Calculated properties

When triclinic C12H8MnN6O5 (P-1) is calculated with r2SCAN+rVV10, the maximum spin moment within an atomic sphere is 4.15 μ_B.
When tetragonal Fe4Hf5Ru (P4/mmm) is calculated with r²SCAN, the maximum spin moment within an atomic sphere is 1.10 μ_B.
We ran r2SCAN+U on Na1.5Li1.5FeF6 fluoride garnet and found that its maximum spin moment within an atomic sphere is 4.10 μ_B, its mean spin-splitting energy over the uppermost 1 eV of the occupied bands is 0.001 eV, its average spin splitting in the lowest 1 eV of unoccupied states is 0.00 eV and its ΔE (lowest non-altermagnetic order minus lowest altermagnetic order) is 0.2 meV per magnetic atom.
When AgMg(SO4)2 (P21/c) is calculated with r²SCAN, the maximum spin moment within an atomic sphere is 0.47 μ_B, the mean spin-splitting energy over the uppermost 1 eV of the occupied bands is 0.015 eV, the average spin splitting in the lowest 1 eV of unoccupied states is 0.007 eV and the ΔE (lowest non-altermagnetic order minus lowest altermagnetic order) is 0.0 meV per magnetic atom.
We ran r²SCAN on monoclinic FeMn2 (C2/c) and found that its maximum spin moment within an atomic sphere is 3.44 μ_B and its ΔE (lowest non-altermagnetic order minus lowest altermagnetic order) is -100 meV per magnetic atom.
We ran r²SCAN on monoclinic Ag2InSc8 (C2/m) and found that its maximum spin moment within an atomic sphere is 0.23 μ_B.
We ran r²SCAN on hexagonal Bi2Ti6V (P-62m) and found that its maximum spin moment within an atomic sphere is 0.47 μ_B.
We ran r2SCAN+U on triclinic FLiMnO4S (P-1) and found that its maximum spin moment within an atomic sphere is 4.21 μ_B.
When cubic gadolinium sesquicarbide (I-43d) is calculated with r²SCAN, the maximum spin moment within an atomic sphere is 7.02 μ_B, the mean spin-splitting energy over the uppermost 1 eV of the occupied bands is 0.020 eV, the average spin splitting in the lowest 1 eV of unoccupied states is 0.025 eV, the maximum current spin polarization is 0.0 % and the ΔE (lowest non-altermagnetic order minus lowest altermagnetic order) is 15 meV per magnetic atom.
When monoclinic CuLaMnSe3 (P21/m) is calculated with r²SCAN, the maximum spin moment within an atomic sphere is 4.40 μ_B.
When BiMn2O2(AsO4) (Pnma) is calculated with r2SCAN+U, the maximum spin moment within an atomic sphere is 4.17 μ_B, the mean spin-splitting energy over the uppermost 1 eV of the occupied bands is 0.002 eV, the average spin splitting in the lowest 1 eV of unoccupied states is 0.012 eV and the ΔE (lowest non-altermagnetic order minus lowest altermagnetic order) is 1.0 meV per magnetic atom.
We ran r2SCAN+rVV10 on monoclinic Np2Rb3Se6Tl (C2/m) and found that its maximum spin moment within an atomic sphere is 3.03 μ_B.
When monoclinic CuBr2·4H2O (P21/c) is calculated with r2SCAN+U+rVV10, the maximum spin moment within an atomic sphere is 0.63 μ_B and the ΔE (lowest non-altermagnetic order minus lowest altermagnetic order) is -3.2 meV per magnetic atom.
We ran r2SCAN+U on orthorhombic CuO4SnZn (Imma) and found that its maximum spin moment within an atomic sphere is 0.71 μ_B and its ΔE (lowest non-altermagnetic order minus lowest altermagnetic order) is -9.6 meV per magnetic atom.
When cubic CrCu6O8 (Pm-3) is calculated with r2SCAN+U, the maximum spin moment within an atomic sphere is 2.07 μ_B.
We ran r²SCAN on hexagonal Fe3NiZr2 (P63/mmc) and found that its maximum spin moment within an atomic sphere is 2.50 μ_B.
We ran r2SCAN+U on Sr2Mn2O5 (Pbam) and found that its maximum spin moment within an atomic sphere is 3.19 μ_B and its ΔE (lowest non-altermagnetic order minus lowest altermagnetic order) is -115 meV per magnetic atom. Experimentally, it has an ordered moment of 3.44 μB (for Mn, at 20 K, by neutron diffraction, on a powder).
When monoclinic FO2W (Pc) is calculated with r2SCAN+U, the maximum spin moment within an atomic sphere is 0.45 μ_B.
We ran r²SCAN on hexagonal CeHgPd (P-62m) and found that its maximum spin moment within an atomic sphere is 0.96 μ_B.
When ZrTi3Sb2 (Pmc21) is calculated with r²SCAN, the maximum spin moment within an atomic sphere is 0.82 μ_B, the mean spin-splitting energy over the uppermost 1 eV of the occupied bands is 0.026 eV and the average spin splitting in the lowest 1 eV of unoccupied states is 0.024 eV.
We ran r2SCAN+U on CaCuF4 (I41/a) and found that its maximum spin moment within an atomic sphere is 0.80 μ_B.
When rhombohedral La3O6Pd (R-3) is calculated with r²SCAN, the maximum spin moment within an atomic sphere is 1.11 μ_B.
We ran r²SCAN on tetragonal PdRhV (I4mm) and found that its maximum spin moment within an atomic sphere is 0.85 μ_B.
When monoclinic LiRb2Se4U (P2/m) is calculated with r2SCAN+rVV10, the maximum spin moment within an atomic sphere is 1.33 μ_B.
We ran r²SCAN on YMgCo (Cmcm) and found that its maximum spin moment within an atomic sphere is 1.51 μ_B.
We ran r²SCAN on triclinic Ga2MnSSe3 (P1) and found that its maximum spin moment within an atomic sphere is 4.22 μ_B.
We ran r²SCAN on Gd(OH)3 (P63/m) and found that its maximum spin moment within an atomic sphere is 6.91 μ_B.
We ran r²SCAN on tetragonal MnRh4Ti5 (P4/mmm) and found that its maximum spin moment within an atomic sphere is 0.50 μ_B.
When orthorhombic Cu3MnS2Se2 (Cmm2) is calculated with r²SCAN, the maximum spin moment within an atomic sphere is 2.59 μ_B.
We ran r2SCAN+U on triclinic Ba3O9Ta2Ti (P-1) and found that its maximum spin moment within an atomic sphere is 1.07 μ_B.
We ran r2SCAN+U on monoclinic CeMnO6Sr2 (P21/c) and found that its maximum spin moment within an atomic sphere is 2.65 μ_B, its mean spin-splitting energy over the uppermost 1 eV of the occupied bands is 0.017 eV, its average spin splitting in the lowest 1 eV of unoccupied states is 0.005 eV and its ΔE (lowest non-altermagnetic order minus lowest altermagnetic order) is -0.5 meV per magnetic atom.
We ran r²SCAN on Mg4MnSe5 (C2/m) and found that its maximum spin moment within an atomic sphere is 4.45 μ_B.